DFT results

1. olivine-type SnCa2S4, holes: r²SCAN with spin–orbit coupling highest power factor over relaxation time (300 K) 8.2 ×10¹⁰ W/(m K² s), highest power factor over relaxation time (600 K) 18 ×10¹⁰ W/(m K² s)
2. MgPb4S3Se2 (No. 107): r²SCAN lowest optical phonon at the zone centre (negative if imaginary) -60.01 cm⁻¹
3. AgSbGa2S5, sheet: r²SCAN lattice constant a 3.807 Å, mean distance to the nearest neighbour 2.388 Å, height between the outermost atoms 12.66 Å, shortest distance from Sb to its first shell of neighbours 2.700 Å, longest distance from Sb to its first shell of neighbours 2.816 Å
4. Y3LaS6 (No. 11), (30-1) facet, S termination above 2 S, from the bulk band edges: HSE06 surface ionization energy 6.62 eV
5. Fe3Ta5 (No. 193): r²SCAN field gradient Vzz (Fe) 1.86 ×10²¹ V/m², field gradient's asymmetry (Fe) 0.38
6. La3Zn2Ga (P4/mmm): r²SCAN lattice constant a 3.734 Å, lattice constant c 11.45 Å, density 6.423 g/cm³, mean distance to the nearest neighbour 3.243 Å, mean distance from Ga to its 8 nearest neighbours 3.256 Å
7. MgCa2Li4Si2N6 (No. 12), Cr_Mg center, in the growth that favours it most: r²SCAN with HSE06 band edges (remark: further charges may be stable) formation energy with Fermi level at valence band top (charge -2) 9.62 eV
8. Al3ZnPt4Y2 (No. 115): r²SCAN reflectance (450 nm) 40 %, reflectance (550 nm) 59 %, reflectance (633 nm) 63 %, reflectance (650 nm) 63 %
9. ZrSc3N4 (No. 221), spin-orbit: if heavy: r²SCAN phonon-limited resistivity at 300 K along the best direction in r2SCAN, with any correction for spin-orbit coupling 11.74 μΩ cm, ratio of the highest to the lowest resistivity by direction in r2SCAN, with any correction for spin-orbit coupling 1.00, phonon-limited resistivity at 77 K by Ziman's formula in r2SCAN, with any correction for spin-orbit coupling 0.45 μΩ cm, rise of the phonon-limited resistivity with temperature at 300 K in r2SCAN, with any correction for spin-orbit coupling 0.523 % per K, Drude lifetime of the electrons at 300 K in r2SCAN, with any correction for spin-orbit coupling 16.9 fs, plasma energy in r2SCAN, with any correction for spin-orbit coupling 4.96 eV
10. Pd3Y2Sr (No. 123): r²SCAN shear modulus 27.6 GPa, Young's modulus 73.1 GPa, Poisson ratio 0.32, density 7.09 g/cm³, hydrostatic bulk modulus 69.5 GPa, universal anisotropy index 0.30
11. P (No. 166), at 4 GPa: rVV10 calculated smallest direct gap 1.667 eV; vs lab value: P (black phosphorus (orthorhombic), Cmce) at ambient pressure: band gap 0.33 eV (4.4 K, scanning tunneling spectroscopy)
12. MgBe2O3 (Cmc21), temperature: 300: r²SCAN lattice thermal conductivity in its best direction at 300 K by the Boltzmann equation in r2SCAN 39.46 W/(m K), mean lattice thermal conductivity with one isotope of each element at 300 K by the Boltzmann equation in r2SCAN 34.22 W/(m K), share of the heat-carrying phonons' scattering that is by four-phonon collisions at 300 K by the Boltzmann equation in r2SCAN 5.4 %, free path beyond which half of the heat is carried at 300 K by the Boltzmann equation in r2SCAN 127.3 nm, lattice thermal conductivity along a at 300 K by the Boltzmann equation in r2SCAN 27.75 W/(m K), lattice thermal conductivity along b at 300 K by the Boltzmann equation in r2SCAN 32.81 W/(m K)
13. monoclinic InSe, Vac_In center: HSE06 (remark: further charges may be stable) transition level above valence band (-2/-3) 1.06 eV, transition level below conduction band (-2/-3) 0.51 eV
14. α-Si3N4 (No. 159), +4.5% biaxial strain in the (11-20) plane: PBEsol calculated smallest direct gap 4.268 eV; vs lab value: unstrained Si3N4 (P31c): optical gap 5.6 eV (powder, diffuse reflectance edge)
15. AlCoRu (No. 63), +1.6% biaxial strain in the (001) plane: HSE12 volume 13.5 Å³ per atom
16. Ni3Er2Si5 (No. 72): r²SCAN bulk modulus 148 GPa
17. Sn3Ir2NiScLa2 (No. 38): r²SCAN interband ε2 (3 eV) 18, interband ε2 (5 eV) 9.9
18. In4PtRh (No. 123), (100) facet, a half layer of RhIn2 termination above PtIn2: r²SCAN work function 4.21 eV
19. IrLi2Na3O6 (No. 12): r²SCAN site moments (Ir) 0.80 μB
20. PdSb2O6 (No. 136): r²SCAN largest spin moment within a sphere 1.27 μB, best other order less best altermagnet -45 meV per magnetic atom
21. ZrY3Li3O8 (No. 21): r²SCAN volume 13.2 Å³ per atom
22. UGa2NaI8 (No. 10): r²SCAN+U magnetic moment 0.00 μB per atom
23. (NF3)2·HF (No. 5): HSE06 calculated band gap 8.88 eV
24. Gd5Lu3O12 (I212121): r²SCAN elastic constant (C44) 70.2 GPa, elastic constant (C55) 70.5 GPa, elastic constant (C66) 71.4 GPa
25. Ga2MgSiN4 (No. 121), (110) facet, MgSiN2 termination above N, from the bulk band edges: r²SCAN surface ionization energy 5.63 eV
26. FeDyO3 (No. 62): r²SCAN+U vibrational free energy (50 K) 61 meV/atom, vibrational free energy (100 K) 60 meV/atom, vibrational free energy (200 K) 50 meV/atom, vibrational free energy (298 K) 33 meV/atom, vibrational free energy (600 K) -57 meV/atom, vibrational free energy (1000 K) -232 meV/atom
27. CuPt6Sb (No. 123): r²SCAN calculated band gap with spin-orbit coupling 0.00 eV
28. V2Ag2O7 (No. 12): r²SCAN mean Bader basin volume (Ag) 16.2 Å³, mean Bader basin volume (V) 7.5 Å³, mean Bader basin volume (O) 14.8 Å³
29. Pd2IrSc5 (No. 140): r²SCAN nearest neighbours (Pd–Pd) 2.57 Å, nearest neighbours (Sc–Pd) 2.60 Å, nearest neighbours (Sc–Ir) 2.83 Å
30. AuNbTi2 (No. 123): r²SCAN field gradient Vzz (Ti) 1.90 ×10²¹ V/m², field gradient's asymmetry (Ti) 0.32, quadrupole coupling size (Ti) 11.4 MHz, highest NQR line (Ti) 2.41 MHz, field gradient Vzz (Nb) -8.31 ×10²¹ V/m², field gradient's asymmetry (Nb) 0.00
31. MnMg4O5 (No. 12): r²SCAN+U percent change of axes for 1 percent of volume (a) 0.32, percent change of axes for 1 percent of volume (b) 0.34, percent change of axes for 1 percent of volume (c) 0.33
32. LaCsP4O12 (No. 4): PBE calculated band gap 5.06 eV